Computed values

Q: What does r²SCAN give for trigonal AlGaNAs (space group P3m1) (at a pressure of 6 GPa)?
A: The phonon-limited basal-plane resistivity at 300 K is 39.36 uOhm cm, the c-axis resistivity due to electron-phonon scattering at 300 K is 52.25 uOhm cm, the total EPC strength λ is 0.262 and the mean free path l_e of conduction electrons at 300 K is 17.75 nm.

Task: estimate the PBEsol result for B1 zirconium nitride (+3% [111] uniaxial strain).
Answer: phonon-limited basal-plane resistivity at 300 K 12.13 uOhm cm, c-axis resistivity due to electron-phonon scattering at 300 K 12.63 uOhm cm, total EPC strength λ 0.701 and mean free path l_e of conduction electrons at 300 K 5.878 nm
When unstrained ZrN (Fm-3m) is measured, the electron–phonon coupling constant is 0.627 (by McMillan's formula from the critical temperature). When unstrained ZrN (cubic (A1), Fm-3m) is measured, the resistivity is 13.6 μΩ cm. When unstrained ZrN (fcc, Fm-3m) is measured, the resistivity is 21 μΩ cm.

Q: What does r²SCAN give for tetragonal Cu2LaMg2 (space group I4/mmm)?
A: The phonon-limited basal-plane resistivity at 300 K is 16.97 uOhm cm, the c-axis resistivity due to electron-phonon scattering at 300 K is 17.79 uOhm cm, the total EPC strength λ is 0.426 and the mean free path l_e of conduction electrons at 300 K is 6.569 nm.

Task: estimate the r²SCAN result for hexagonal YMg6Ca (space group P-6m2).
Answer: phonon-limited basal-plane resistivity at 300 K 20.59 uOhm cm, c-axis resistivity due to electron-phonon scattering at 300 K 23.00 uOhm cm, total EPC strength λ 0.315 and mean free path l_e of conduction electrons at 300 K 7.826 nm

Q: What does r²SCAN give for hexagonal Al2Zr6P (space group P-62m)?
A: The phonon-limited basal-plane resistivity at 300 K is 122.6 uOhm cm, the c-axis resistivity due to electron-phonon scattering at 300 K is 28.95 uOhm cm, the total EPC strength λ is 0.578 and the mean free path l_e of conduction electrons at 300 K is 3.583 nm.

Q: What does r²SCAN give for AuAg2Zn (space group I-4m2) (on the lattice of AuCu2Zn)?
A: The phonon-limited basal-plane resistivity at 300 K is 2.891 uOhm cm, the c-axis resistivity due to electron-phonon scattering at 300 K is 2.543 uOhm cm, the total EPC strength λ is 0.202 and the mean free path l_e of conduction electrons at 300 K is 30.32 nm.

Task: estimate the PBEsol result for tetragonal Al3NiPd2 (space group P4/mmm).
Answer: phonon-limited basal-plane resistivity at 300 K 7.844 uOhm cm, c-axis resistivity due to electron-phonon scattering at 300 K 9.409 uOhm cm, total EPC strength λ 0.397 and mean free path l_e of conduction electrons at 300 K 13.77 nm

Task: estimate the r²SCAN result for LaNi2Ga (space group R-3m) (on the lattice of LaNi2Si).
Answer: phonon-limited basal-plane resistivity at 300 K 23.11 uOhm cm, c-axis resistivity due to electron-phonon scattering at 300 K 54.63 uOhm cm, total EPC strength λ 0.738 and mean free path l_e of conduction electrons at 300 K 3.840 nm

Task: estimate the r²SCAN result for tetragonal CuSr2Ba2 (space group P4/mmm).
Answer: phonon-limited basal-plane resistivity at 300 K 51.43 uOhm cm, c-axis resistivity due to electron-phonon scattering at 300 K 56.16 uOhm cm, total EPC strength λ 0.248 and mean free path l_e of conduction electrons at 300 K 6.739 nm

Task: estimate the r²SCAN result for tetragonal AlTiHf2 (space group P4/mmm).
Answer: phonon-limited basal-plane resistivity at 300 K 45.06 uOhm cm, c-axis resistivity due to electron-phonon scattering at 300 K 46.01 uOhm cm, total EPC strength λ 0.476 and mean free path l_e of conduction electrons at 300 K 3.313 nm

Q: What does PBEsol give for tetragonal Sn2Ru (space group I4/mcm)?
A: The phonon-limited basal-plane resistivity at 300 K is 22.53 uOhm cm, the c-axis resistivity due to electron-phonon scattering at 300 K is 48.31 uOhm cm, the total EPC strength λ is 0.901 and the mean free path l_e of conduction electrons at 300 K is 4.611 nm.

Task: estimate the PBEsol result for tetragonal Zn2AgTa (space group P4mm) (constrained to the TaCuZn2 lattice).
Answer: phonon-limited basal-plane resistivity at 300 K 7.243 uOhm cm, c-axis resistivity due to electron-phonon scattering at 300 K 11.14 uOhm cm, total EPC strength λ 0.208 and mean free path l_e of conduction electrons at 300 K 16.39 nm